r²SCAN + SOC gives pyrargyrite (Ag3SbS3) (remark: The undoped crystal's own electrons and holes change the coefficient by 10 μV/K or more up to 10¹⁸ per cm³ at 900 K, and the second set's often at heavier doping and lower temperature too. Those values hang on the gap, and on giving electrons and holes the same relaxation time. r2SCAN usually makes a gap too narrow. HSE06 gives these bands a gap of 1.44 eV) an intrinsic σ/τ at 600 K of 0.00058 ×10¹⁸ per Ω m s and an intrinsic σ/τ at 900 K of 0.022 ×10¹⁸ per Ω m s.
r²SCAN gives the a-ZrO2–crystalline Tc3Ru interface, with 7 O/nm² at the interface (remark: a learned potential made the glass) a work function of the separated electrode of 5.940 eV and an unrelaxed work of separation of 2.137 J/m².
RPBE gives Ba2GdNbO6 [I4/m] (remark: of the electrons alone, at long wavelengths) a RI of 2.22 and a refractive index anisotropy (Δn) of 0.0196.
r²SCAN+rVV10 gives CsCuCm2S4 [Cmcm] an occupied Cm 5f band center relative to the VBM of -2.89 eV, a S 3p PDOS per atom integrated over occupied states of 4.8 and an occupied S 3p band center relative to the valence band maximum of -2.84 eV.
PBEsol gives TaZrN2 [Pmc21] a lowest optical-branch frequency at the BZ center (negative for an imaginary mode) of 96.68 cm⁻¹.
r²SCAN+SOC gives HfNi5 [Cmmm] (under biaxial strain of +1.5% in the (100) plane) (remark: doubtful: the average over energy may be far from the value at the Fermi level itself, and can even change the other way) a density of electronic states g(E) within roughly 0.2 eV on either side of the Fermi level of 1.003 states/eV per atom.
RPA+ on HSE06's orbitals gives Ge diffusing interstitially in AlAs (neutral charge state) a migration energy Em for 3D transport of 0.66 eV.
r²SCAN gives rock-salt MgSe [Fm-3m] an average volume per atom of 20 Å3/atom.
r²SCAN gives Hf3Zr3AlBi2 [P-62m] a Fermi-level DOS projected onto Hf 5d orbitals (per eV per Hf atom) of 0.17, a Fermi-level DOS projected onto Zr 4d orbitals (per eV per Zr atom) of 0.38, a Fermi-level DOS projected onto Al 3p orbitals (per eV per Al atom) of 0.026, a Fermi-level DOS projected onto Bi 6s orbitals (per eV per Bi atom) of 0.001 and a Fermi-level DOS projected onto Bi 6p orbitals (per eV per Bi atom) of 0.019.
r²SCAN predicts that CsNaPtH6 [P312] has an energy above the convex hull of 61 meV per atom, a cohesive energy (E_coh) of 2.78 eV atom⁻¹, a calculated density of 3.88 g/cc and a formation energy E_f calculated with spin–orbit coupling (SOC) of -0.397 eV atom⁻¹.
PBEsol gives Mg2ZrTiO6 [R3] (2 + 2 superlattice) (remark: doubtful) a hole effective mass (harmonic mean over directions) of 2.063 mₑ.
HSE06 gives LiSc(BH4)4 [Ccc2] a calculated band gap of 6.2 eV.
r²SCAN gives BaPt3Si [P4/nmm] an average volume per atom of 20 Å3/atom.
r²SCAN predicts that LiCd2InS4 [Pmn21] has a total magnetic moment per atom of 0.0 μ_B/atom.
r²SCAN gives the (101) surface of LaPt [Cmcm] a specific surface energy of 0.9 J/m².
rev-vdW-DF2 predicts that 3R-TaSe2 has an average volume per atom of 22 Å3/atom. When TaSe2 (P63/mmc) is measured, the volume is 21.67 Å³/atom (diffraction).
r²SCAN+rVV10 with HSE06 band edges gives V_Ba in rock salt BaS [Fm-3m] (remark: further charges may be stable) an unpaired-electron count n_unp at a net charge of +4 of 0.00, an unpaired-electron count n_unp at a net charge of +2 of 0.00, an unpaired-electron count n_unp at a net charge of -1 of 1 and an unpaired-electron count n_unp at a net charge of -2 of 0.00.
HSE06 gives C15H11NO3S [P-1] a calculated band gap of 3.0 eV.
r²SCAN gives Er2CoSi2 [C2/m] an average volume per atom of 18 Å3/atom. In experiments on it, the volume is 18.35 Å³/atom (diffraction).
r²SCAN gives CaSc2In9 [P4/mmm] an imaginary part of the dielectric constant due to interband transitions at 0.5 eV of 52, an imaginary part of the dielectric constant due to interband transitions at 0.75 eV of 51, an imaginary part of the dielectric constant due to interband transitions at 1 eV of 55, an imaginary part of the dielectric constant due to interband transitions at 1.25 eV of 48, an imaginary part of the dielectric constant due to interband transitions at 1.5 eV of 43 and an imaginary part of the dielectric constant due to interband transitions at 2 eV of 23.
r²SCAN+rVV10 with HSE06 band edges gives Ce_La in LaMg3Bi3 [R-3] (remark: further charges may be stable) an unpaired-electron count n_unp at a net charge of 0 of 1.
r²SCAN gives AgZn4Al5 [C2/m] a reflectivity (450 nm) of 81 %, a reflectivity (550 nm) of 74 %, a reflectivity (633 nm) of 79 % and a reflectivity (650 nm) of 81 %.
r²SCAN+rVV10 with HSE06 band edges predicts that O_Br in ordered Cs0.4Rb0.6Br [C2/m] (Wyckoff site 4i, x = 0.21, y = 0, z = 0.3) has a double donor level (+2/+1) above Ev of 0.03 eV, a double donor level (+2/+1) below Ec of 5.17 eV, a donor level (+1/0) above Ev of 1.42 eV, a donor level (+1/0) below Ec of 3.78 eV, an acceptor level (0/-1) above Ev of 3.25 eV and an acceptor level (0/-1) below Ec of 1.94 eV.
r²SCAN predicts that MgBeSn2P4 [I-4] has a B0 of 70 GPa.